Simulation summary

[r²SCAN+U] AgCo(SeO4)2 (space group C2/m): EFG tensor eigenvalue V_zz for Ag = 12.9 ×10²¹ V/m², silver electric field gradient (EFG) asymmetry parameter = 0.28, EFG tensor eigenvalue V_zz for Co = -8.75 ×10²¹ V/m², cobalt electric field gradient (EFG) asymmetry parameter = 0.19, Co NQCC (absolute value) = 88.8 MHz, highest pure quadrupole resonance frequency of cobalt = 19.0 MHz
[PBEsol] orthorhombic CuRhZr₂ (space group Cmmm, #65), 1/1 superlattice: mass density = 8.512 g/cm³, avg. NN distance r_NN = 2.800 angstrom, a = 6.554 angstrom, unit-cell parameter b = 6.557 angstrom, c lattice constant = 6.335 angstrom, mean nearest-neighbour (NN) distance of rhodium for a coordination number of 13 = 2.972 angstrom
[r2SCAN] stillwellite-type PrGeBO5 (space group P31) (remark: without LO-TO splitting): ω_max(Γ) = 1106 cm⁻¹
[r2SCAN] cubic CrGaNb₆ (space group Pm-3, #200): EFG tensor eigenvalue V_zz for Nb = 12.9 ×10²¹ V/m², niobium electric field gradient (EFG) asymmetry parameter = 0.63, Nb NQCC (absolute value) = 99.5 MHz, highest pure quadrupole resonance frequency of niobium = 16.0 MHz, EFG tensor eigenvalue V_zz for Cr = 0.00 ×10²¹ V/m², EFG tensor eigenvalue V_zz for Ga = 0.00 ×10²¹ V/m²
[r2SCAN] monoclinic FeSi₂Y (space group P2₁/m, #11): Y 4d partial density of states at the Fermi level per eV per Y atom = 0.38, Fe 3d partial density of states at the Fermi level per eV per Fe atom = 0.70, Si 3p partial density of states at the Fermi level per eV per Si atom = 0.13
[r2SCAN] Zn2SnO4 (space group P4122), no spin: mass density = 6.41 g/cm³, E_coh = 4.21 eV/atom; vs measured: Zn2SnO4 (spinel, Fd-3m): density 6.393 g/cm³ (X-ray density)
[r2SCAN] CuCr2S4 (space group Fd-3m): average volume per atom = 17.0 Å³ per atom; vs measured: volume 16.88 Å³/atom (diffraction)
[PBEsol+DMFT] tetragonal BiNb₂SbSi₂ (space group P4mm, #99): maximum PM-phase persistent d-shell moment = 0.062 μB, instantaneous d-shell moment (maximum over sites) = 1.726 μB, quasiparticle mass renormalisation = 1.069
[r2SCAN] trigonal Ir₃Mg₂Zr (10-13) (space group P-3m1, #164): surface energy = 2.21 J/m2
[r²SCAN+rVV10] Te₂O₅(001) [P2₁]/BeO(0001)A [P6₃mc]: interface separation energy = 1.64 J/m2, minimum distance across the interface d_min = 1.53 angstrom, interface dipole barrier = 1.35 eV
[optB86b-vdW] α-PdSn₂: formation energy = -0.39 eV/atom; vs measured: formation enthalpy -150 kJ/mol (at 300 K, by direct drop calorimetry)
[HSE06+SOC] alpha-OPb, electrons as charge carriers: thermopower S with 1e+18 carriers/cm³ at 900 K = -561 μV/K, thermopower S with 1e+19 carriers/cm³ at 900 K = -364 μV/K, thermopower S with 1e+20 carriers/cm³ at 900 K = -178 μV/K
[r²SCAN+D3(BJ)] monoclinic AlPS₃ (space group C2/m, #12): reciprocal of the direction-averaged inverse hole effective mass = 1.333 m_e, maximum zone-centre phonon frequency ω_max of the modelled cell = 524.8 cm⁻¹
[r²SCAN shifted to the HSE06 gap] Ca2RhRuO6 (space group P21/c): 589 nm refractive index for polarization 5° off the c-axis = 3.17, RI at 589 nm (along b) = 3.14, refractive index at 589 nm nearly parallel to a* = 3.46
[r2SCAN] cubic Cr₄MnS₈Zn (space group F-43m, #216), temp. 300 K: frequency at which the normalised accumulated lattice thermal conductivity reaches 50% = 62 cm⁻¹, frequency at which the normalised accumulated lattice thermal conductivity reaches 90% = 146 cm⁻¹
[r2SCAN] orthorhombic Cr₂Ni₅Rh (space group Immm, #71): minimum chromium–nickel bond distance d_min = 2.53 angstrom, minimum chromium–rhodium bond distance d_min = 2.53 angstrom, shortest Ni–Ni distance = 2.53 angstrom
[r2SCAN] monoclinic Co₃GeZn₂ (space group C2/m, #12): elastic stiffness C44 = 84.4 GPa, elastic stiffness C55 = 71.9 GPa, elastic stiffness C66 = 103 GPa, elastic stiffness C15 = 42.6 GPa, elastic stiffness C25 = -26.2 GPa, elastic stiffness C35 = -0.8 GPa
[r2SCAN] orthorhombic AuGa (110) (space group Pnma, #62), 6.2 Å thick film: near-Fermi-level density of states (DOS, window half-width ≈ 0.2 eV) = 0.268 states/eV per atom
[r2SCAN] Hf2GaSi (space group P21/m): elastic stiffness C44 = 147 GPa, elastic stiffness C55 = 84.6 GPa, elastic stiffness C66 = 77.9 GPa, elastic stiffness C15 = -26.2 GPa, elastic stiffness C25 = 16.7 GPa, elastic stiffness C35 = -11.3 GPa
[HSE06+D3] triclinic Zn₂C₈O₈N₁₂H₂₀BrCl₃ (space group P1, #1): magnetization M = 0.00 μB per atom
[r2SCAN] monoclinic K₂LiNbO₄ (space group P2₁/c, #14): energy above the convex hull = 18 meV per atom, E_coh = 5.09 eV/atom, mass density = 3.09 g/cm³
[r²SCAN+SOC] monoclinic AsCsSn (space group C2/m, #12): spin splitting of the valence band = 0.00 meV, linear spin-splitting coefficient for holes = 0.00 eV Å, conduction-band spin splitting Δ_c = 0.00 meV, coefficient α of the linear-in-k spin splitting in the conduction band = 0.00 eV Å
[r2SCAN] Cr5S4 (space group I4/m) (remark: not the ground state; doubtful): softest optical mode frequency at q = 0 (negative if unstable) = 95.33 cm⁻¹
[r2SCAN] triclinic Cl₂O₃RbSeY (space group P-1, #2): Bader volume averaged over Rb sites = 29.2 Å3, Bader volume averaged over Y sites = 12.7 Å3, Bader volume averaged over Se sites = 18.4 Å3, Bader volume averaged over Cl sites = 37.2 Å3, Bader volume averaged over O sites = 15.8 Å3
[r2SCAN] orthorhombic In₂LaPd (001) (space group Cmcm, #63), terminated by In over LaPd: outward relaxation of surface In atoms relative to the slab center = -0.16 angstrom
[revPBE] MnO₃Si clinopyroxene: Mn spin moment = 3.85 μB
[LDA] rock salt PuSb, ε_biax = +0.75% in the (001) plane: magnetization M = 2.50 μB per atom; vs measured: unstrained PuSb (Fm-3m): saturation moment per atom 0.34 μB (single crystal, 5 K, SQUID magnetization)
[r2SCAN] cubic AgAlAuCu (space group F-43m, #216): reflectance at 450 nm = 43 %, reflectance at 550 nm = 65 %, reflectance at 633 nm = 93 %, reflectance at 650 nm = 94 %
[HSE06] monoclinic Cl₅Na (space group Cm, #8): computed electronic band gap = 3.15 eV
[r2SCAN] tetragonal PdTi₅Zn₂ (space group I4/mmm, #139): L* = 76, CIE 1976 a* coordinate = 5, b* value = -1, C*_ab = 5
[r2SCAN] orthorhombic CaO₄Y₂ (space group Pnma, #62), temp. 300 K: median speed of heat-carrying phonons along the lowest-κ direction = 2.4 km s⁻¹, median τ_ph (heat carriers, lowest-κ direction) = 8.7 ps
[r²SCAN+rVV10] CsKAu4P2 (space group I-4m2): average volume per atom = 31.1 Å³ per atom